Calculated properties

crystalline W3Ta on amorphous HfO2 with 2 O/nm² between them | r2SCAN with HSE06 band edges (remark: a learned potential made the glass; doubtful) | p-type barrier height: 3.996 eV
LaIr2Al3 (P6/mmm) | r2SCAN | ε_2^inter(3 eV): 6.8 | ε_2^inter(5 eV): 9.3
Rb3Cu2FeCl9 (P-3m1) | r2SCAN+U | volume: 24 Å^3/atom
In(TeO3)F (P21/c) | r2SCAN and r2SCAN+rVV10 | clamped-ion dielectric permittivity ε(∞): 3.76 | ε_ionic: 7.09 | n: 1.94 | birefringence Δn: 0.212 | below-gap reflectance: 0.102 | α_e: 9.81 Å³ per formula unit
LaYO2Se (P21/m) | r2SCAN shifted to the HSE06 gap | index of refraction for 589 nm light polarized perpendicular to the bc-plane: 2.24 | refractive index along the b axis at 589 nm: 2.28 | refractive index n_c at 589 nm: 2.36
Ga2GeO5 (Pnnm) | r2SCAN | calculated direct band gap: 3.29 eV
Sm5Ge3C (P63/mcm) | r2SCAN | Ge-site V_zz: 10.1 ×10²¹ V/m² | EFG asymmetry (Ge): 0.17 | magnitude of e²qQ/h at the Ge site: 47.7 MHz | highest Ge NQR frequency: 7.94 MHz | C-site V_zz: -1.23 ×10²¹ V/m² | EFG asymmetry (C): 0.00
C6N2Se2S2Cl2 (P21/c) | r2SCAN+rVV10 | E_hull: 294 meV/atom | atomization energy per atom: 4.81 eV atom⁻¹ | density ρ: 2.87 g/cm³
BaCa2ZnSe4 (Cmcm) | r2SCAN+rVV10 | calculated direct band gap: 2.43 eV
gallium niobium oxide (GaNbO4) (C2/m) | HSE06 | calculated E_g (direct): 5.426 eV
sodium magnesium fluoride (NaMgF3) (Pnma) | rVV10 | a-axis length: 5.533 Å | b-axis lattice constant: 7.700 Å | c-axis lattice parameter: 5.372 Å; vs measured: a = 5.485, b = 7.656, c = 5.349 Å (225 K, diffraction, on the paper's own axes)
Y6Cu5 (Immm) | r2SCAN | energy width ΔE of the hyperbolic window: 0.00 eV | average interband ε₂ between 800 and 2500 nm: 38
niobium nickel silicide (Nb2NiSi2) (Immm) | r2SCAN | number of electrons in occupied 4d states per Nb atom: 4.4 | occupied Nb 4d band center relative to the Fermi level: -2.73 eV | number of electrons in occupied 3d states per Ni atom: 8.9 | occupied Ni 3d band center relative to the Fermi level: -2.69 eV | number of electrons in occupied 3p states per Si atom: 2.9 | occupied Si 3p band center relative to the Fermi level: -4.42 eV
YPS4 (I41/acd), at 300 K | r2SCAN | wavenumber below which vibrational modes carry 50% of the heat current: 34 cm^-1 | wavenumber below which vibrational modes carry 90% of the heat current: 71 cm^-1
Sr3InN3 (P63/m) | r2SCAN | rate of change of the band gap with pressure: 22.8 meV/GPa | calculated hydrostatic deformation potential of the gap (dE_g/dlnV): -1.54 eV | calculated dE_g^dir/d ln V: -1.25 eV | bulk modulus under hydrostatic loading: 67.8 GPa
Nb-Rh-Al compound Nb6RhAl (Pm-3) | r2SCAN | R at λ = 450 nm: 65 % | R at λ = 550 nm: 64 % | R at λ = 633 nm: 68 % | R at λ = 650 nm: 68 %